{"formula": "CsYSnBr6", "sg": "P312", "xc": "r²SCAN+rVV10", "ΔE_hull [meV per atom]": 49, "cohesive energy [eV/atom]": 3.62, "ρ [g/cc]": 3.69, "formation energy per atom including spin-orbit coupling [eV/atom]": -1.669}
{"formula": "Ge4La2PtRh", "sg": "Amm2, no. 38", "xc": "DFT (r2SCAN)", "Pt 5d electron count per atom (filled states)": 8.9, "band center ε_5d − EF of occupied Pt states [eV]": -4.05, "Ge 4s electron count per atom (filled states)": 1.4, "band center ε_4s − EF of occupied Ge states [eV]": -8.85, "Ge 4p electron count per atom (filled states)": 2.7, "band center ε_4p − EF of occupied Ge states [eV]": -3.14}
{"formula": "B-Ta2O5", "sg": "C2/c", "case": "interstitial Au", "xc": "r²SCAN with HSE06 band edges", "remark": "further charges may be stable", "E_ZPL (electron capture, initial charge +3) [eV]": 2.69, "lattice relaxation energy for electron capture by the +3 charge state [eV]": 1.27, "average phonon energy for electron capture in charge state +3 [meV]": 63, "lower limit of the Huang-Rhys parameter for electron capture at q = +3": 20.2, "classical barrier height Eb for radiationless electron capture at defect charge +3 [eV]": 0.40, "free-to-bound emission peak (radiative electron capture, initial q = +3) [eV]": 1.42}
{"formula": "La5Ru2Sb", "sg": "I4/mcm, no. 140", "case": "121Sb Mössbauer spectroscopy", "xc": "DFT (r2SCAN)", "isomer shift (IS) at the Sb site relative to InSb [mm/s]": 1.36, "Sb quadrupole coupling constant [mm/s]": 0.40, "electric field gradient Vzz at Sb [×10²¹ V/m²]": -0.92, "electric field gradient asymmetry η at the antimony nucleus": 0.00}
{"formula": "Gd2Ti1.75Sn0.25O7", "sg": "Fd-3m, no. 227", "case": "disordered solid solution", "xc": "DFT (r2SCAN)", "alloy mixing energy E_mix [meV per atom]": 2.0, "regular-solution interaction parameter [eV per shared site]": 0.100, "net spin magnetic moment per atom [μB/atom]": 0.00, "ρ [g/cc]": 6.73, "excess volume relative to Vegard's law [%]": 0.0}
{"formula": "CeS8Th3", "sg": "I4/mmm, no. 139", "xc": "hybrid DFT (HSE06)", "calculated band-gap energy [eV]": 1.8}
{"formula": "Ag4Al5", "sg": "Cm, no. 8", "xc": "DFT (r2SCAN)", "free-carrier plasma frequency [eV]": 6.62, "rms Fermi velocity ⟨v_F²⟩^(1/2) [×10⁵ m/s]": 9.72, "interconnect figure of merit ρλ [×10⁻¹⁶ Ω m²]": 11.6, "lowest free-carrier plasma energy [eV]": 5.81, "ħω_p (max) [eV]": 7.19, "ρλ along the most favorable axis [×10⁻¹⁶ Ω m²]": 10.1}
{"formula": "BaGa4Rh", "sg": "Pmma, no. 51", "xc": "DFT (r2SCAN)", "44 component of the elastic stiffness tensor in Voigt notation [GPa]": 31.7, "55 component of the elastic stiffness tensor in Voigt notation [GPa]": 19.8, "66 component of the elastic stiffness tensor in Voigt notation [GPa]": 51.6}
{"formula": "ordered SrS0.75Se0.25", "sg": "Pm-3m, no. 221", "xc": "WC", "CBM effective mass [m0]": 0.40}
{"formula": "BiLi2O4Sb", "sg": "P2/m, no. 10", "xc": "DFT (r2SCAN)", "heat of formation [eV/atom]": -1.3}
{"formula": "B20 CoSi", "sg": "P213, no. 198", "xc": "vdW-DF2", "C33 [GPa]": 266, "C44 [GPa]": 96.1, "C66 [GPa]": 96.1, "observed": "C44 = 115.9 GPa (single crystal, 300 K)"}
{"formula": "P42/mnm MgF2(110) on Cmc21 BaZnF4(010)", "xc": "r²SCAN+rVV10", "work of separation [J/m2]": 0.646, "closest atomic contact across the interface [Å]": 2.05, "interfacial dipole [eV]": 2.37}